First-principles data

Crystal; Space group; System; Functional; Result; lab value
Lu on an AlGaSb2 (001) substrate; -; -; r2SCAN; interfacial energy γ -1.71 J/m^2; -
hexagonal Rb2GeSi3O9; P63/m, #176; -; r2SCAN; "electric field gradient V_zz at Rb 7.27 ×10²¹ V/m²; (V_xx − V_yy)/V_zz at the Rb site 0.00; magnitude of C_Q(Rb) 23.5 MHz; highest pure quadrupole resonance frequency of rubidium 11.7 MHz; electric field gradient V_zz at Ge -1.48 ×10²¹ V/m²; (V_xx − V_yy)/V_zz at the Ge site 0.00"; -
monoclinic Mn2La2Si2N; C2/m, #12; -; r2SCAN; "electric field gradient V_zz at La 6.23 ×10²¹ V/m²; (V_xx − V_yy)/V_zz at the La site 0.82; magnitude of C_Q(La) 31.1 MHz; highest pure quadrupole resonance frequency of lanthanum 6.17 MHz; electric field gradient V_zz at Mn -3.41 ×10²¹ V/m²; (V_xx − V_yy)/V_zz at the Mn site 0.41"; -
orthorhombic HfS2; Pbcn, #60; -; Hartree-Fock+SOC; calculated band gap 7.80 eV; HfS2 (P-3m1): band gap = 2.06 eV (20 K, transmittance and thermoreflectance)
Sr2GaNbO6; I4/m; (100) surface, ending in 2 O over Sr2GaNbO2; r2SCAN; surface energy per unit area 1.38 J/m^2; -
trigonal ordered In0.25Ga0.75N; P3m1, #156; -; r2SCAN; average energy of the polar longitudinal-optic modes 84 meV; -
trigonal YPbKCl6; P-31c, #163; -; r2SCAN+rVV10; "E_above_hull 44 meV atom⁻¹; energy of cohesion 3.99 eV atom⁻¹; mass per unit volume 3.19 g/cm3; DFT+SOC formation energy -2.154 eV atom⁻¹"; -
monoclinic SnSi3C2Ge2; Cm, #8; -; PET-OMat-S (machine-learned potential); bulk elastic modulus 85 GPa; -
hexagonal Ca3SiO5; P63mc, #186; -; r2SCAN; bulk elastic modulus 105 GPa; -
cubic AlNb6Ta (210); Pm-3, #200; -; r2SCAN; work function 3.83 eV; -
monoclinic ScRbGeTe3; P21/m, #11; -; r2SCAN+rVV10 shifted to the HSE06 gap; "calculated onset–gap separation (E_onset − E_gap) 0.13 eV; photon energy hν at the 10 per micron onset of direct absorption 1.63 eV; coefficient of direct absorption for 589 nm light 17 per μm; ideal solar cell efficiency for a 0.5 μm thick absorber with direct absorption only 28.6 %"; -
trigonal Sm2O2S; P-3m1, #164; -; HSE06; average volume per atom 17.6 Å³ per atom; volume = 17.56 Å³/atom (diffraction)
orthorhombic SnGa2LiBr5; Cmc21, #36; -; r2SCAN+rVV10; average volume per atom 28.4 Å³ per atom; -
kalsilite (KAlSiO4); P63; electrons; r2SCAN with spin–orbit coupling; "peak relaxation-time-normalized power factor at room temperature 2.9 ×10¹⁰ W/(m K² s); peak relaxation-time-normalized power factor at 600 K 8.3 ×10¹⁰ W/(m K² s); peak relaxation-time-normalized power factor at 900 K 15 ×10¹⁰ W/(m K² s)"; -
cubic AlLiK2Cl6; Fm-3m, #225; -; r2SCAN; "electric field gradient V_zz at K 0.00 ×10²¹ V/m²; electric field gradient V_zz at Li 0.00 ×10²¹ V/m²; electric field gradient V_zz at Al 0.00 ×10²¹ V/m²; electric field gradient V_zz at Cl 11.4 ×10²¹ V/m²; (V_xx − V_yy)/V_zz at the Cl site 0.00; magnitude of C_Q(Cl) 22.5 MHz"; -
triclinic Cr2Mg2O7; P-1, #2; -; r2SCAN+U; "elastic tensor component C44 44.6 GPa; elastic tensor component C55 56.2 GPa; elastic tensor component C66 55.7 GPa; elastic tensor component C14 6.7 GPa; elastic tensor component C15 -6.2 GPa; elastic tensor component C16 4.1 GPa"; -